| compound | symmetry | case | method | remark | result | measured |
|---|---|---|---|---|---|---|
| LiTiCoSi | F-43m, #216 | - | DFT (r2SCAN) | - | shear modulus 115.6 GPa; Young's modulus 280 GPa | - |
| HfZr2CoCu2Al3 | Amm2 | - | DFT (r2SCAN) | - | volume 16.1 Å³/atom | - |
| Hf6PtAu | Pm-3, #200 | - | DFT (r2SCAN) | - | bulk modulus 144 GPa | - |
| AcPd4Al | Cmmm | - | DFT (r2SCAN) | - | reflectance (450 nm) 54 %; reflectance (550 nm) 57 %; reflectance (633 nm) 59 %; reflectance (650 nm) 60 % | - |
| CsSmGeS4 | P212121 | - | r2SCAN+rVV10 and r2SCAN | signs depend on the cell's orientation | piezoelectric stress coefficient (e14) 0.01 C/m²; piezoelectric stress coefficient (e25) -0.02 C/m²; piezoelectric stress coefficient (e36) 0.04 C/m² | - |
| Ti2Mn | I4/mmm, #139 | - | DFT (r2SCAN) | - | density 5.66 g/cm³ | - |
| ZrRuIrIn | F-43m | - | DFT (r2SCAN) | - | shear modulus 104 GPa; Young's modulus 266 GPa; Poisson ratio 0.28; density 12.3 g/cm³; hydrostatic bulk modulus 206 GPa; universal anisotropy index 0.09 | - |
| Cs2HgSe2 | C2/m, #12 | under biaxial strain of +2.4% in the (001) plane, other dimensions fixed | hybrid DFT (HSE06) | - | calculated band gap 2.52 eV | Cs2HgSe2 (Pbam): optical gap = 3.0 eV (at an unstated temperature, by diffuse reflectance, on a powder) |
| rutile MnF2 | P4_2/mnm, #136 | - | r2SCAN+U and HSE06 | - | highest polar longitudinal frequency 495 cm-1 | - |
| La3Rh7Au2 | R-3m, #166 | - | DFT (r2SCAN) | - | absorption of a small sphere in water (400 to 700 nm) 14 μm²/μm³; absorption of a small sphere in water (700 to 1350 nm) 3.5 μm²/μm³ | - |
| Th3P4-type La3Te4 | - | uniaxial strain ∥ [110]: -1% | DFT (r2SCAN) | - | density of states within about 0.4 eV of the Fermi level 0.778 states/eV per atom; energy relative to the unstrained cell 0.643 meV/atom; uniaxial stress, positive in tension -0.664 GPa | - |
| ordered Rb0.25K0.5Na0.25H | Cmcm, #63 | - | r2SCAN shifted to the HSE06 gap | - | onset of direct absorption at 1 per μm 4.36 eV; calculated onset above band gap 0.06 eV; onset of direct absorption at 10 per μm 4.80 eV; direct absorption at 589 nm 0.00 per μm; efficiency of an ideal solar cell 0.5 μm thick by direct absorption 0.0 % | - |
| monoclinic HfO2 | - | La_{i} diffusion, triply positive | RPA+ on HSE06's orbitals | In r2SCAN a form with the displaced host atom further from the guest, or the host further rearranged, lies up to 0.1 eV below the lowest compact form; this method missed its lab check | migration barrier (along [1 1 0]) 2.09 eV | - |
| AlSb | - | uniaxial strain ∥ [111]: -1% | DFT (PBEsol) | - | lowest optical phonon at the zone centre (negative if imaginary) 313.3 cm⁻¹; mean lattice thermal conductivity at 300 K 40.63 W/(m K); lattice thermal conductivity across the c axis at 300 K 40.85 W/(m K); lattice thermal conductivity along the c axis at 300 K 40.21 W/(m K); mean lattice thermal conductivity at 300 K with a single isotope of each element 41.46 W/(m K) | unstrained AlSb (F-43m): thermal conductivity = 0.56 W/(cm K), thermal conductivity = 0.57 W/(cm K) (300 K, lattice part); unstrained AlSb (zincblende, F-43m): thermal conductivity = 57 W/(m K) (298 K) |
| amorphous N50Si50 at 3.029 g/cm³ | - | - | r2SCAN+rVV10 | a learned potential made the glass | harmonic heat capacity (100 K) 0.169 J/(g K); harmonic heat capacity (150 K) 0.326 J/(g K); harmonic heat capacity (200 K) 0.470 J/(g K); harmonic heat capacity (250 K) 0.594 J/(g K); harmonic heat capacity (300 K) 0.696 J/(g K); harmonic heat capacity (400 K) 0.845 J/(g K) | - |
| amorphous Te-Ge-Se-Sn (28 at.% Ge, 21 at.% Se and 6 at.% Sn, balance Te) | - | - | r2SCAN+rVV10 | a learned potential made the glass; its conductivities tend to be high | Cahill-Pohl minimum thermal conductivity at 300 K 0.27 W/(m K); Cahill-Pohl minimum thermal conductivity at high temperature 0.27 W/(m K); longitudinal speed of sound 2.36 km/s; transverse speed of sound 1.29 km/s | - |
| ZrVB4 | P6/mmm, #191 | - | DFT (r2SCAN) | - | unscreened plasma energy of free electrons 5.81 eV; least unscreened plasma energy over polarisations 5.06 eV; lowest plasmon 22.45 eV; plasmonic quality −ε1/ε2 at 633 nm 0.21; sunlight absorbed by an opaque piece 40 %; daylight through a 10 nm film 29 % | - |
| Mn2Ti3S8 | C2/m | - | DFT (r2SCAN) | - | net moment 0.00 μB/atom | - |
| FeNi3 | R-3m | - | DFT (r2SCAN) | - | log moment slope with log volume 0.59; hydrostatic bulk modulus 205 GPa | - |
| Ti2O(PO4)2 | C2/m, #12 | - | DFT (r2SCAN) | - | isochoric specific heat at 298 K 0.693 J/(g K) | - |
| RaAu2F12 | P-4m2, #115 | - | r2SCAN+rVV10 | - | energy above hull 0.0 meV/atom; cohesive energy 3.04 eV/atom; density 5.41 g/cm³; formation energy with spin-orbit coupling -1.747 eV/atom | - |
| LaIn0.75Sc0.25O3 | Pnma, #62 | configurationally random alloy | DFT (r2SCAN) | - | energy of formation -3.06 eV/atom | - |
| ordered GeSe0.75S0.25 | Pm, #6 | - | hybrid DFT (HSE06) | - | calculated least direct gap 1.50 eV; calculated band gap with spin-orbit coupling 1.48 eV | GeSe0.75S0.25 (alloy, Pnma): band gap = 1.27 eV (nanostructure, diffuse reflectance) |
| Na2NiCuAs2 | P-6m2, #187 | - | MACE-MPA-0 (machine-learned potential) | - | energy of formation -0.23 eV/atom | - |
| CsCeF5(10-1) surface | P2_1/c, #14 | F (out of 3 F) termination above F, half a plane of F, 2 F, F, CsCeF3, Cs2Ce2F2, CsCeF3, F, 2 F and 3 F | DFT (r2SCAN) | - | surface energy 0.27 J/m2 | - |
| Ni3In2Ge | P6/mmm, #191 | -1.6% biaxial strain parallel to (11-20) | hybrid DFT (HSE06) | - | density of states within about 0.2 eV of the Fermi level 0.379 states/eV per atom; energy relative to the unstrained cell 3.713 meV/atom; mean in-plane stress, positive in tension -2.442 GPa | - |
| SrPd4Sn6 | I-42m, #121 | - | DFT (r2SCAN) | - | plasma frequency 3.55 eV; rms Fermi velocity 5.06 ×10⁵ m/s; resistivity times mean free path 21.3 ×10⁻¹⁶ Ω m²; lowest plasma frequency 3.50 eV; highest plasma frequency 3.66 eV; resistivity times mean free path along best axis 19.9 ×10⁻¹⁶ Ω m² | - |
| Ni5Al3 | Cmmm | - | DFT (r2SCAN) | - | highest phonon energy 52 meV | - |
| NiAuCu3In | P-6m2 | - | PET-OMat-S (machine-learned potential) | - | volume 14.5 Å³/atom | - |
| ordered Hf0.5Ti0.5As0.5P0.5 | P-6m2, #187 | - | DFT (r2SCAN) | - | field gradient Vzz (Hf) -6.37 ×10²¹ V/m²; field gradient's asymmetry (Hf) 0.00; quadrupole coupling size (Hf) 519 MHz; highest NQR line (Hf) 111 MHz; field gradient Vzz (Ti) -1.78 ×10²¹ V/m²; field gradient's asymmetry (Ti) 0.00 | - |
| BaZnSi | P63/mmc | - | DFT (r2SCAN) | - | shear modulus 34.8 GPa; Young's modulus 84.3 GPa; Poisson ratio 0.21; density 4.75 g/cm³; hydrostatic bulk modulus 48.3 GPa; universal anisotropy index 0.09 | - |
| Ca3Ir2As3 | Cmcm, #63 | - | DFT (r2SCAN) | - | permittivity at 633 nm (ε1) 1.7; permittivity at 633 nm (ε2) 12 | - |